First-principles data

Q: What does r²SCAN give for triclinic Pd2Au6Ga (P-1, no. 2)?
A: The hull distance is 85 meV atom⁻¹, the cohesive energy per atom is 3.64 eV atom⁻¹, the density of states at the Fermi energy is 0.34 per eV per atom, the unenhanced Sommerfeld coefficient γ is 7.11 mJ/(mol K²), the density is 16.12 g/cm³ and the formation energy per atom including spin-orbit coupling is -0.134 eV atom⁻¹.

Q: What does r²SCAN give for tetragonal SrIrPtGa2 (P4/nmm, no. 129)?
A: The hull distance is 4 meV atom⁻¹, the cohesive energy per atom is 4.86 eV atom⁻¹, the density of states at the Fermi energy is 0.39 per eV per atom, the unenhanced Sommerfeld coefficient γ is 4.60 mJ/(mol K²), the density is 10.53 g/cm³ and the formation energy per atom including spin-orbit coupling is -0.784 eV atom⁻¹.

Task: estimate the r²SCAN result for orthorhombic Cs2PbO3 (Cmcm, no. 63).
Answer: isochoric heat capacity CV at T = 50 K 62.4 J/(mol K), isochoric heat capacity CV at T = 100 K 92.4 J/(mol K), isochoric heat capacity CV at T = 200 K 120.6 J/(mol K), isochoric heat capacity CV at T = 298 K 133.8 J/(mol K), isochoric heat capacity CV at T = 600 K 145.2 J/(mol K) and isochoric heat capacity CV at T = 1000 K 148.2 J/(mol K)

Q: What does r²SCAN give for FeRh4Zn2Sn (P4/mmm)?
A: The hull distance is 8 meV atom⁻¹, the cohesive energy per atom is 4.54 eV atom⁻¹, the density of states at the Fermi energy is 0.19 per eV per atom, the unenhanced Sommerfeld coefficient γ is 3.60 mJ/(mol K²), the density is 10.57 g/cm³ and the formation energy per atom including spin-orbit coupling is -0.462 eV atom⁻¹.

Task: estimate the r2SCAN+rVV10 result for orthorhombic K2Pd3Se4 (Fddd, no. 70).
Answer: 50 K vibrational entropy 57.6 J/(mol K), 100 K vibrational entropy 146.7 J/(mol K), 200 K vibrational entropy 276.3 J/(mol K), 298 K vibrational entropy 360.0 J/(mol K), 600 K vibrational entropy 513.9 J/(mol K) and 1000 K vibrational entropy 627.3 J/(mol K)

Task: estimate the r2SCAN+rVV10 result for Zn2Sn2Sb3As (C2).
Answer: 50 K vibrational entropy 52.8 J/(mol K), 100 K vibrational entropy 130.4 J/(mol K), 200 K vibrational entropy 245.6 J/(mol K), 298 K vibrational entropy 320.0 J/(mol K), 600 K vibrational entropy 456.0 J/(mol K) and 1000 K vibrational entropy 557.6 J/(mol K)

Q: What does r²SCAN give for orthorhombic Ni3Sn (Pmmn, no. 59)?
A: The hull distance is 14 meV atom⁻¹, the cohesive energy per atom is 4.43 eV atom⁻¹, the density of states at the Fermi energy is 0.57 per eV per atom, the unenhanced Sommerfeld coefficient γ is 5.36 mJ/(mol K²), the density is 9.76 g/cm³ and the formation energy per atom including spin-orbit coupling is -0.119 eV atom⁻¹.
Measurements on Ni3Sn (LT, P63/mmc) find a formation enthalpy of -99.6 kJ/mol (298 K, nominal composition Ni0.74Sn0.26, tin solution calorimetry). Measurements on Ni3Sn (P63/mmc) find a Sommerfeld coefficient of 9 mJ/(mol K²) (from the heat capacity, on a polycrystal).

Task: estimate the r²SCAN result for orthorhombic Ca6Co(CN2)2N3 (P2_12_12, no. 18).
Answer: isochoric heat capacity CV at T = 50 K 43 J/(mol K), isochoric heat capacity CV at T = 100 K 142 J/(mol K), isochoric heat capacity CV at T = 200 K 254 J/(mol K), isochoric heat capacity CV at T = 298 K 304 J/(mol K), isochoric heat capacity CV at T = 600 K 358 J/(mol K) and isochoric heat capacity CV at T = 1000 K 379 J/(mol K)